Calculated properties

compound  symmetry  case  experiment  functional  remark  result
CsPdTe2  C2/m  temperature: 300  -  r²SCAN+rVV10  -  largest principal value of the r2SCAN BTE lattice thermal conductivity tensor at 300 K 0.52 W m⁻¹ K⁻¹; average lattice thermal conductivity κL at 300 K without isotope scattering (Boltzmann transport equation, r2SCAN) 0.39 W m⁻¹ K⁻¹; fractional four-phonon contribution to the inverse lifetime of heat-carrying phonons at 300 K from Boltzmann transport theory at the r2SCAN level 14 %; mean free path above which phonons carry half of the heat at 300 K (Boltzmann transport, r²SCAN) 9.2 nm
Cl6Na3Sc  R-3  -  -  DFT (r2SCAN)  -  average volume per atom 25.4 Å³/atom
AsGa3InP3  P3m1  -  -  PET-OMAD-S (machine-learned potential)  -  average volume per atom 22.1 Å³/atom
CaGeRu  P4/nmm  -  -  phonons alone in r²SCAN, at 300 K  -  electron mean free path at 300 K 8.2 nm
B2C6Cs3(0001)  R-3m  alternative slab cut  -  r²SCAN+rVV10  -  surface formation energy 0.12 J m⁻²
Ti  P6/mmm  at 4 GPa  -  GFN1-xTB (tight binding)  without LO-TO splitting  highest phonon wavenumber at q = 0 (without LO–TO splitting) 294 cm-1
ordered Cd0.75Zn0.25S  P-4m2  -  -  DFT (PBE)  -  computed band-gap energy 1.14 eV
NaNbF6  Fm-3m  -  -  r²SCAN+rVV10  -  formation energy per atom -3.36 eV per atom
Cl6LiV2  P-31c  -  -  DFT (r2SCAN)  -  volumetric mass density 2.99 g/cm3; energy of cohesion 3.80 eV per atom; DOS(EF) 0.29 per eV per atom
rock-salt ClRb  -  0.5 GPa  ClRb (Fm-3m) at ambient pressure: volume 35.63 Å³/atom (diffraction)  SCAN  -  average volume per atom 34.7 Å³/atom
NdP3Zn3  P6_3/mmc  -  -  DFT (PBE)  -  formation energy per atom -0.61 eV per atom
BaCsF3  P6_3/mmc  -  -  DFT (r2SCAN)  -  volumetric mass density 3.89 g/cm3; decomposition energy (negative if stable) 180 meV per atom; energy of cohesion 4.54 eV per atom